Simulation summary

gallium oxide (Ga2O3) (space group R3m, no. 160) / r2SCAN meta-GGA / energy above the convex hull 87 meV atom⁻¹ / E_coh per atom 4.84 eV/atom / density ρ 6.11 g/cc [measured: Ga2O3 (α, R-3c): density = 6.48 g/cm³ (293 K); Ga2O3 (β, monoclinic, C2/m): cohesive energy = 4.9031 eV per atom (0 K)]
C15H18INO (space group P-1, no. 2) / r²SCAN+rVV10 / energy above the convex hull 158 meV atom⁻¹ / E_coh per atom 4.75 eV/atom / density ρ 1.79 g/cc / formation energy E_f calculated with spin–orbit coupling (SOC) -0.121 eV/atom
Rb4Y3ScS8 (space group R-3m, no. 166) / r²SCAN+rVV10 / energy above the convex hull 9 meV atom⁻¹ / E_coh per atom 4.96 eV/atom / density ρ 3.60 g/cc
silver tellurate (Ag2TeO4) (space group C2/c, no. 15) / r2SCAN meta-GGA / energy above the convex hull 0.0 meV atom⁻¹ / E_coh per atom 3.45 eV/atom / density ρ 7.08 g/cc / formation energy E_f calculated with spin–orbit coupling (SOC) -0.667 eV/atom
Cu2CdB2O6 (space group P21/c, no. 14) / r²SCAN+U / energy above the convex hull 18 meV atom⁻¹ / density ρ 4.91 g/cc
Rb2Sc2PaS6 (space group C2/m, no. 12) / r²SCAN+rVV10 / energy above the convex hull 10 meV atom⁻¹ / E_coh per atom 5.22 eV/atom / density ρ 3.78 g/cc / formation energy E_f calculated with spin–orbit coupling (SOC) -1.998 eV/atom
MgGa2I8 (space group C2/m, no. 12) / r²SCAN+rVV10 / energy above the convex hull 6 meV atom⁻¹ / E_coh per atom 2.50 eV/atom / density ρ 4.54 g/cc / formation energy E_f calculated with spin–orbit coupling (SOC) -0.709 eV/atom
K3NpSi2O8 (space group C2/m) / r2SCAN meta-GGA / energy above the convex hull 44 meV atom⁻¹ / E_coh per atom 5.58 eV/atom / density ρ 4.20 g/cc / formation energy E_f calculated with spin–orbit coupling (SOC) -2.804 eV/atom
RbTmSnBr6 (space group P312, no. 149) / r²SCAN+rVV10 (remark: 4f levels left out) / energy above the convex hull 31 meV atom⁻¹ / density ρ 4.18 g/cc / formation energy E_f calculated with spin–orbit coupling (SOC) -1.652 eV/atom
CrTeI (space group P3m1, no. 156) / r²SCAN+rVV10 / energy above the convex hull 0.0 meV atom⁻¹ / E_coh per atom 3.11 eV/atom / density ρ 5.75 g/cc / formation energy E_f calculated with spin–orbit coupling (SOC) -0.529 eV/atom
C14H26CdN2O12 (space group P-1, no. 2) / r²SCAN+rVV10 / energy above the convex hull 116 meV atom⁻¹ / E_coh per atom 4.50 eV/atom / density ρ 1.79 g/cc
KCaBO3 (space group P63/mmc, no. 194) / r2SCAN meta-GGA / energy above the convex hull 0.0 meV atom⁻¹ / E_coh per atom 5.71 eV/atom / density ρ 2.84 g/cc
CaMnO2 (space group P21/m, no. 11) / r²SCAN+U / energy above the convex hull 23 meV atom⁻¹ / density ρ 4.28 g/cc
BaPr2ZnS5 (space group I4/mcm, no. 140) / r2SCAN meta-GGA (remark: 4f levels left out) / energy above the convex hull 5 meV atom⁻¹ / density ρ 4.96 g/cc
Na3Bi3US8 (space group R-3m, no. 166) / r²SCAN+rVV10 / energy above the convex hull 22 meV atom⁻¹ / E_coh per atom 3.83 eV/atom / density ρ 5.27 g/cc / formation energy E_f calculated with spin–orbit coupling (SOC) -0.979 eV/atom
NiTeI2 (space group P21/m) / r²SCAN+U+rVV10 (remark: One compound that might be among its lowest competing phases, Ni23Te42 (from the Materials Project, space group P-1, with 65 atoms in its primitive cell), went uncalculated, so the energy above the hull may be too low) / energy above the convex hull 138 meV atom⁻¹
YIG (Y3Fe5O12) (space group Ia-3d, no. 230) / r²SCAN+U / energy above the convex hull 0.0 meV atom⁻¹ / density ρ 5.15 g/cc [measured: density = 5.17 g/cm³ (ceramic, X-ray density, X-ray diffraction)]
lithium cuprate (Li2CuO2) (space group C2/m, no. 12) / r²SCAN+U / energy above the convex hull 27 meV atom⁻¹ / density ρ 4.00 g/cc [measured: Li2CuO2 (Immm): density = 3.68 g/cm³ (single crystal, X-ray diffraction)]
FrCoP (space group C2/m, no. 12) / r²SCAN+rVV10 / energy above the convex hull 87 meV atom⁻¹ / density ρ 5.63 g/cc / formation energy E_f calculated with spin–orbit coupling (SOC) -0.368 eV/atom
BiInWO6 (space group P-31c, no. 163) / r2SCAN meta-GGA / energy above the convex hull 86 meV atom⁻¹ / E_coh per atom 5.17 eV/atom / density ρ 8.16 g/cc / formation energy E_f calculated with spin–orbit coupling (SOC) -1.800 eV/atom
LuCrF6 (space group Fm-3m, no. 225) / r²SCAN+U / energy above the convex hull 35 meV atom⁻¹ / density ρ 4.32 g/cc
Cs2Ca(SeO3)2 (space group R-3m, no. 166) / r2SCAN meta-GGA / energy above the convex hull 0.0 meV atom⁻¹ / E_coh per atom 4.13 eV/atom / density ρ 4.38 g/cc
KLi3Pa2Se6 (space group C2/m, no. 12) / r²SCAN+rVV10 / energy above the convex hull 71 meV atom⁻¹ / E_coh per atom 4.47 eV/atom / density ρ 5.34 g/cc / formation energy E_f calculated with spin–orbit coupling (SOC) -1.496 eV/atom
cubic double perovskite strontium zinc tungstate / r2SCAN meta-GGA / energy above the convex hull 12 meV atom⁻¹ / E_coh per atom 5.70 eV/atom / density ρ 6.90 g/cc / formation energy E_f calculated with spin–orbit coupling (SOC) -2.691 eV/atom
Rb3BaMg2H9 (space group P-3m1, no. 164) / r2SCAN meta-GGA / energy above the convex hull 73 meV atom⁻¹ / E_coh per atom 2.24 eV/atom / density ρ 2.89 g/cc
CuSiO3·H2O (space group R-3, no. 148) / r2SCAN meta-GGA / energy above the convex hull 22 meV atom⁻¹ / E_coh per atom 4.77 eV/atom / density ρ 3.30 g/cc [measured: density = 3.31 g/cm³ (dioptase, single crystal, specific gravity)]
CsSrAsSe4 (space group P21/m, no. 11) / r²SCAN+rVV10 / energy above the convex hull 0.0 meV atom⁻¹ / E_coh per atom 3.50 eV/atom / density ρ 4.43 g/cc
C12H16O4 (space group P-1) / r²SCAN+rVV10 / energy above the convex hull 183 meV atom⁻¹ / E_coh per atom 4.71 eV/atom / density ρ 1.39 g/cc
NaLaMgWO6 (space group C2/m) / r2SCAN meta-GGA / energy above the convex hull 0.0 meV atom⁻¹ / E_coh per atom 6.08 eV/atom / density ρ 6.44 g/cc / formation energy E_f calculated with spin–orbit coupling (SOC) -2.904 eV/atom
NiAsO2 (space group P1, no. 1) / r²SCAN+U / energy above the convex hull 273 meV atom⁻¹ / density ρ 5.13 g/cc
vanadium(IV) carbonate (V(CO3)2) (space group C2/c, no. 15) / r²SCAN+U / energy above the convex hull 77 meV atom⁻¹ / density ρ 2.55 g/cc
Rb4CaNp3O12 (space group Im-3m, no. 229) / r²SCAN+U / energy above the convex hull 0.0 meV atom⁻¹ / density ρ 6.66 g/cc